Values from experiment

Hf3SnC2 (P63/mmc, 12 atoms per cell, polycrystal) by measurement -> conventional cell volume 186.8 Å³, or 15.56 Å³ per atom